First-principles data

## WSb2O6 [P-3]
r²SCAN+D4 results
volume: 17 Å³/atom
measured: WSb2O6 (P-1): volume = 14.04 Å³/atom (295 K, diffraction)

## AlBN₂ [R3m], (0001) plane strained biaxially by +3%
DFT (LDA) results
volume: 8 Å³/atom

## BaSrH₃ [Pm3̄m]
BEEF-vdW results
lowest optical vibration at Γ: -230 cm⁻¹
highest vibration at Γ, without the longitudinal shift: 1182 cm⁻¹

## lithium borohydride [Cc]
DFT-r2SCAN results
density: 0.73 g/cm³
energy above competing phases: 9 meV/atom
cohesive energy: 3.22 eV/atom
measured: LiBH4 (Pnma): density = 0.666 g/cm³

## ZrTi₂SnTe₈ [P2/m], sheet, 2 monolayers
PBE+D3(BJ) results
cleavage energy: 0.5 J/m2

## Na₅BaBi₂ [I4₁/amd]
DFT-r2SCAN results
density: 4.53 g/cm³
energy above competing phases: 139 meV/atom
cohesive energy: 1.98 eV/atom
states at Fermi level: 0.36 per eV per atom

## monoclinic Ba₂BiTaO₆
DFT-PBE results
energy relative to the R-3 structure: -0.40 meV/atom

## RbAg(IO₃)₄ [P1]
DFT-r2SCAN results
density: 4.82 g/cm³
energy above competing phases: 22 meV/atom
cohesive energy: 2.81 eV/atom

## Zn₂Si₂BN₅ [P2₁], compare: mixture
RPBE against the same mixture results
energy in RPBE above the mixture of its competing phases: 157 meV per atom

## KZnSb [P-6m2], +4.5% biaxial strain in the (0001) plane
PBE0 results
calculated band gap: 1.4 eV

## MgSbSe₃ [R3̄], sheet, 1L
PBE+D3(BJ) results
cleavage energy: 0.4 J/m2

## Mg₂Ni₃O₈ [R3̄m], nonmagnetic calculation
r²SCAN+U results
density: 4.67 g/cm³

## tetragonal silicon disulfide [I4̄2d]
DFT-PBEsol results
volume: 22 Å³/atom
measured: volume = 21.34 Å³/atom (diffraction)

## LiZnN [F-43m], at 10 GPa
DFT-PBEsol results
volume: 9 Å³/atom
measured: LiZnN (F-43m) at ambient pressure: volume = 9.67 Å³/atom (diffraction)

## hexagonal vanadium diboride
DFT-PBE results
volume: 8 Å³/atom
measured: volume = 7.82 Å³/atom (diffraction)

## AlNbN2 [P63/mmc]
r²SCAN+rVV10 results
volume: 9 Å³/atom

## TiAg2Al [P4mm]
DFT-r2SCAN results
remark: without LO-TO splitting
top optical phonon: 308 cm-1

## willemite (zinc silicate)
DFT-r2SCAN results
electronic permittivity: 2.97

## nitratine (sodium nitrate)
PET-OMAD-S (machine-learned potential) results
remark: without LO-TO splitting
top optical phonon: 1393 cm-1
measured: NaNO3 (R-3c): highest zone-centre phonon = 1384 cm⁻¹ (powder, film, micro-Raman)

## Hg impurity in 400-nm-thick Ga₁₉In₁₇N₃₆ with a doping concentration of 1 × 10¹⁷ cm⁻³
VASP (HSE06 on PBE+U geometries) results
level above the valence edge: 0.7583 eV
open-circuit voltage: 1.36 V

## RbAu₄ [Cmcm]
DFT-r2SCAN results
density: 9.11 g/cm³
energy above competing phases: 72 meV/atom
cohesive energy: 3.06 eV/atom
states at Fermi level: 0.24 per eV per atom

## YHf₂TaO₈ [P2/c]
DFT-r2SCAN results
hole mass in the lightest direction: 0.70 mₑ
density-of-states mass of the holes: 2.32 mₑ
holes' distance to the next band at their edge: 0.18 eV
holes' least distance to the next band, among the states near their edge: 0.06 eV
distance from the holes' edge to the other spin's: 0.00 eV

## ZrPtAu [I4mm]
DFT-r2SCAN results
energy of formation: -1.0 eV/atom

## vanadium oxydifluoride [Cc]
r²SCAN+U+rVV10 results
net moment: 0.0 μB/atom